NaFeS2 in R3; r2SCAN; volume 26.4 Å³ per atom [experiment: NaFeS2 (I222): volume 22.84 Å³/atom (diffraction)]